DFT results

[MS0] K2ScRuO6 (Fm-3m): volume = 12.8 A^3/atom
[DFT-r2SCAN] Rb3NpF6 (C2): magnetization M = 0.40 μB per atom
[DFT-HSE06] α-Si3N4: computed E_g (direct) = 6.21 eV, ρ_calc = 3.19 g/cm³, E_hull (compound itself excluded from the hull) = -509 meV per atom; vs lab value: optical gap 5.6 eV (powder, diffuse reflectance edge), density 3.2 g/cm³ (α, ceramic, hot pressed)
[r2SCAN with HSE06 band edges] Mo2B on 4H-SiC(000-1) (remark: this method failed its lab check): E_c − E_F at the interface = 1.45 eV, E_F − E_v at the interface = 1.69 eV
[Boltzmann equation in the hybrid HSE06] CaPbTe2 (P4/mmm), temperature: 300: orientationally averaged κ_ph at T = 300 K from the BTE with HSE06 force constants = 2.30 W/mK, lattice thermal conductivity along the least conductive direction at 300 K (BTE, HSE06) = 2.24 W/mK, κ_L anisotropy (max/min) at 300 K from the HSE06 phonon BTE = 1.08, HSE06-BTE average phonon linewidth normalized by frequency at 300 K = 3.97 %, κ_C/(κ_P + κ_C) at 300 K (phonon BTE, HSE06) = 4.58 %
[revM11] rhombohedral Ba2BiTaO6: computed band gap = 8.74 eV; vs lab value: Ba2BiTaO6 (R-3): band gap 3.2 eV (film, 40 nm, optical absorption)
[DFT-r2SCAN] Y8CoCu2 (C2/m): average net Bader charge per Y atom = 1.04 e, average net Bader charge per Co atom = -3.04 e, average net Bader charge per Cu atom = -2.62 e
[r2SCAN+rVV10] MgSn2Sb2 (C2): formation energy = -0.15 eV atom⁻¹
[r2SCAN+U] Ni3Cr2O8 (C222_1): m_e* along c = 2.0 m_0, electron mass parallel to the a-axis = 2.7 m_0, b-axis electron effective mass = 3.5 m_0
[r2SCAN+SOC] CrNi6Rh (P-6m2): spin-only magnetisation = 1.09 T
[DFT-HSE06] h-BN, N-vacancy pair (N_B–v_B) (remark: N_B–v_B(+2) may not be converged; N_B(+2) may not be converged; v_B can rearrange into a lower defect): pair binding energy for N_B^{2+} + v_B^{0} ⇌ (N_B-v_B)^{2+} (positive means attraction) = 3.87 eV
[r2SCAN+rVV10] BiMoO3 (P2_1/c) (remark: the magnetic order is undecided): maximum on-site magnetic moment = 0.24 Bohr magnetons, saturation magnetization = 0.02 T, abs((N_↑ − N_↓)/(N_↑ + N_↓)) at E_F = 16 %, FM stabilisation energy against the most favourable competing order = 0.0 meV per magnetic atom
[r2SCAN+rVV10] CsNaLu2Te4 (R-3m), (01-18) surface: surface electron affinity χ from a semilocal functional = 2.97 eV, surface ionization potential (semilocal DFT) = 4.48 eV
[HSE06+SOC] Zn0.625Cd0.375S/Ge on Ge(110) (remark: this method failed a lab check: barrier for electrons): electron barrier from Zn0.625Cd0.375S into Ge = 0.168 eV
[DFT-r2SCAN] lanthanum monogermanide/N-terminated diamond(110): interfacial energy γ = 4.34 J/m2
[DFT-r2SCAN] Ba3LaNb2O9 (P-3m1): per-atom electron population of the occupied Ba(5p) states = 5.9, centroid of the occupied Ba 5p PDOS (E_F = 0) = -14.44 eV, per-atom electron population of the occupied La(5d) states = 1.3, centroid of the occupied La 5d PDOS (E_F = 0) = -5.57 eV, per-atom electron population of the occupied La(4f) states = 0.3, centroid of the occupied La 4f PDOS (E_F = 0) = -4.77 eV
[DFT-r2SCAN] AgSO3 (P2_1/c): static k value = 6.5
[DFT-r2SCAN] Ga4N3P (R3m), neutral Ga vacancy (site 2 of 4), 32-atom cell: mean radial displacement of the defect's first coordination shell (positive outward) = 0.169 angstrom, maximum host-atom displacement Δr_max = 0.198 angstrom
[DFT-r2SCAN] La2Mg6Si3 (P-62m): ε_2 at 3 eV excluding the intraband (Drude) term = 19, ε_2 at 5 eV excluding the intraband (Drude) term = 5.0
[HSE12s] La3RuSn (Pm-3m): computed band gap = 0.00 eV
[DFT-r2SCAN] Cu16Al16TeSe16S15 (C2), (011) surface: γ_surf = 0.52 J/m2
[DFT-PBEsol] HfPdSi (Pnma), Ta dopant on a Hf site (Ta_Hf), site fraction 1/16: ΔE_sub = 1.11 eV
[DFT-r2SCAN] Ag2Se (Cmcm): spectral reflectance R(λ) at 450 nm = 41 %, spectral reflectance R(λ) at 550 nm = 36 %, spectral reflectance R(λ) at 633 nm = 37 %, spectral reflectance R(λ) at 650 nm = 37 %
[DFT-r2SCAN] UFeAs2 (P4/nmm): formation energy = -0.69 eV atom⁻¹